Simulation summary

When Ba3InS4Cl (I4/mcm) (at T = 300 K) is calculated with r2SCAN+rVV10, the κph is 0.71 W/m-K, the monoisotopic lattice thermal conductivity is 0.71 W/m-K, the κ_lat (grain size 100 nm) is 0.61 W/m-K, the phonon thermal diffusivity Dph is 0.50 mm²/s, the constant-volume heat capacity is 1.41 MJ/(m³ K) and the specific-heat-weighted anharmonic phonon linewidth in percent of frequency is 7.9.

Experimentally, CrGeTe3 (R-3) has a thermal conductivity of 1.8 W/(m K) (polycrystal, 300 K, laser flash). When CrGeTe3 (R-3) (at 300 K) is calculated with r2SCAN+rVV10, the κph is 8.5 W/m-K, the monoisotopic lattice thermal conductivity is 8.8 W/m-K, the κ_lat (grain size 100 nm) is 4.2 W/m-K, the phonon thermal diffusivity Dph is 6.1 mm²/s, the constant-volume heat capacity is 1.39 MJ/(m³ K) and the specific-heat-weighted anharmonic phonon linewidth in percent of frequency is 0.90.